Simulation summary

Holes in BiAsSe3 (P21/m) was studied in r2SCAN with spin–orbit coupling (remark: The undoped crystal's own electrons and holes change the coefficient by 10 μV/K or more up to 10¹⁸ per cm³ at 300 K, up to 10¹⁹ at 600 K and up to 10²⁰ at 900 K, and the second set's often at heavier doping and lower temperature too. Those values hang on the gap, and on giving electrons and holes the same relaxation time. r2SCAN usually makes a gap too narrow. HSE06 gives these bands a gap of 0.30 eV), where its absolute Seebeck coefficient S(T = 300 K) at doping level N = 1e+18 cm⁻³ equals 290 μV K⁻¹, its absolute Seebeck coefficient S(T = 300 K) at doping level N = 1e+19 cm⁻³ equals 222 μV K⁻¹ and its absolute Seebeck coefficient S(T = 300 K) at doping level N = 1e+20 cm⁻³ equals 78 μV K⁻¹.
largely disordered SrTa on amorphous Al2O3 was studied in r2SCAN with HSE06 band edges (remark: a learned potential made the glass; doubtful), where its hole injection barrier equals 5.177 eV.
NbW (Cmm2) was studied in HSE, where its density of states N(E) averaged over approximately E_F ± 0.2 eV equals 0.613 states/eV per atom.
Re₄NdSi₂ (No. 58) was studied in GGA-PBEsol, where its a-axis resistivity at 300 K equals 310 μΩ cm, its electrical resistivity along the b axis at 300 K equals 210 μΩ cm and its c-axis resistivity at 300 K equals 26 μΩ cm.
Cs2RbOF (Cmcm) was studied in r2SCAN+rVV10, where its E(VB) − E(VB−1) equals 0.00 eV.
The Al-vacancy pair (Al_Si–Vac_C) in 3C-SiC (No. 216) was studied in r²SCAN, where its E_bind for Al_Si⁻ + Vac_C²⁺ ⇌ (Al_Si-Vac_C)⁺ (energy cost of separating the pair) equals 1.54 eV and its E_bind for Al_Si⁻ + Vac_C⁺ ⇌ (Al_Si-Vac_C)⁰ (energy cost of separating the pair) equals 1.19 eV.
PbI2 (P-3m1) was studied in HSE, where its calculated monolayer bandgap E_g equals 3.30 eV.
Within r²SCAN, Hf₃CP (No. 63) is found to have a perceptual lightness L* of 75, a CIELAB a* (+ red, − green) of 2, a CIE b* of 6 and a CIELAB chroma C* of 6.
InRh₂Ba (No. 166) was studied in r²SCAN, where its ρ(300 K) equals 52.1 μΩ cm.
triclinic V₂Mg₂O₇ (+1% strain along [010], no Poisson relaxation) was studied in HSE, where its calculated smallest valence-to-conduction band gap at the same k-point equals 4.617 eV, its harmonic average of the effective mass of holes over crystal directions equals 3.267 m_0, its ΔE vs. the undeformed cell equals 0.516 meV per atom and its uniaxial stress (tension positive) equals 1.352 GPa.
A (112̄) slab of Ti₅Zr₃Bi₈O₂₈ (No. 1) was studied in r²SCAN, where its surface energy equals 0.86 J/m².
GeP₂S₆ (No. 146) (T = 300 K) was studied in r2SCAN+rVV10, where its phonon thermal conductivity in the a direction inside one 100 nm grain equals 4.8 W m-1 K-1, its b-axis κ_ph within one 100 nm crystallite equals 4.8 W m-1 K-1 and its c-axis lattice thermal conductivity of a single 100 nm grain equals 1.0 W m-1 K-1.
A (010) slab of BiBO₃ (No. 14) (against: water) was studied in band alignment (HSE06, as a correction to r2SCAN+rVV10) (remark: about 1.0 eV more on a face of like energy), where its height of the HSE06 conduction band edge above the water reduction level at pH 7 equals 2.01 eV.
Within PBE0, Nb on Zr's site next to a vacancy of Zr in monoclinic ZrO2 (P21/c) is found to have a transition level (4-/3-) above E_v of 5.03 eV.
Within r2SCAN+rVV10, TbN₃O₉ (No. 14) is found to have a layer strain upon isolation from the bulk of 0.0 %, a basal spacing of the crystal of 10.85 Å and a minimum interatomic separation between neighbouring layers of 2.92 Å.
ZnCu₆Ge (No. 187) was studied in r²SCAN, where its distance between nearest copper atoms equals 2.55 Å, its nearest-neighbour Cu–Ge distance equals 2.58 Å and its nearest-neighbour Cu–Zn distance equals 2.58 Å.
Within r2SCAN+rVV10, Cs₃GeTe₃ (No. 15) is found to have a stiffness coefficient c46 of 0.7 GPa.
Within PET-MAD-S 1.6 (machine-learned potential), GaInCaTe₂S₂ (No. 1) is found to have a softest optical mode frequency at q = 0 (negative if unstable) of 61.54 cm⁻¹.
Within r²SCAN, SrAgZn2 (Pmn21) is found to have a σ_abs/V for a small spherical nanoparticle in water at λ = 400–700 nm of 28 μm²/μm³ and a σ_abs/V for a small spherical nanoparticle in water at λ = 700–1350 nm of 3.1 μm²/μm³.
AgTiB (No. 164) was studied in r²SCAN, where its spectral position of the reflectivity minimum equals 460 nm and its reflectance at the dip equals 36 %.
SnBi₄Se₇ (No. 164) (T = 300 K) was studied in r2SCAN+rVV10, where its cutoff frequency for 50% of the phonon heat transport equals 25 cm⁻¹ and its cutoff frequency for 90% of the phonon heat transport equals 97 cm⁻¹.
Within HSE, a Ge dopant on a Si site (Ge_Si) in a-Hf₁₈.₁₈Si₁₈.₁₈O₄₅.₄₅N₁₈.₁₈ (site-averaged) (remark: this method missed its lab check in oxides; a learned potential made the glass; only 3 of 6 sites gave a value) is found to have a vertical defect level above E_v, charge state +1 to 0 of 1.80 eV and an E_CBM − ε_vert(+1→0) of 2.49 eV.
Pd₄Au (No. 71) was studied in GGA-PBEsol, where its formation energy from the elements equals -0.02 eV atom⁻¹.
CdZrNAs (No. 166) was studied in HSE (remark: doubtful: it includes the strain energy of another functional's geometry), where its formation energy from the elements equals -0.77 eV atom⁻¹.
Within r²SCAN, Cu₂RhCa₂ (No. 71) (remark: metallic, and in good metals electrons carry most of the heat) is found to have a Pugh ratio (K/G) of 2.52, a longitudinal wave speed c_L of 4.50 km/s, a S-wave velocity V_S of 2.29 km/s, an average speed of sound of 2.57 km/s, a Debye temperature of 284 K and a κ_L,min of 0.70 W m-1 K-1.
Within r2SCAN with spin–orbit coupling, electrons in Pb3Zr2TiO9 (Cm) is found to have a maximum power factor per unit relaxation time (PF/τ) at 300 K of 12 ×10¹⁰ W/(m K² s), a maximum power factor per unit relaxation time (PF/τ) at 600 K of 26 ×10¹⁰ W/(m K² s) and a maximum power factor per unit relaxation time (PF/τ) at 900 K of 35 ×10¹⁰ W/(m K² s).
A (010) slab of ordered Hg₀.₄Zn₀.₆Te (No. 8) (4.4-Å-thick slab) was studied in DFT-LDA, where its valence band maximum below the vacuum level equals 5.42 eV.
Sn2GeSe3 (Immm) was studied in HSE, where its calculated E_gap with SO coupling equals 0.08 eV.
Within r²SCAN, Cu is found to have an average volume per atom of 11.4 Å³/atom. Measurements on it find a volume of 11.81 Å³/atom (diffraction).
BiInCa₂Sb (No. 11) was studied in r2SCAN+rVV10, where its mean imaginary part of the interband dielectric function from 800 to 2500 nm equals 16.
Pt₄RhW (No. 47) was studied in r²SCAN, where its EFG tensor eigenvalue V_zz for W equals 6.62 ×10²¹ V/m², its EFG tensor eigenvalue V_zz for Rh equals -2.04 ×10²¹ V/m² and its (V_xx − V_yy)/V_zz at the Rh site equals 0.10.
Ac₂O₂Se (No. 164) was studied in r²SCAN, where its stiffness coefficient c11 equals 142 GPa, its stiffness coefficient c12 equals 63.2 GPa, its stiffness coefficient c13 equals 59.0 GPa, its stiffness coefficient c33 equals 150 GPa, its stiffness coefficient c44 equals 55.0 GPa and its stiffness coefficient c14 equals -7.6 GPa.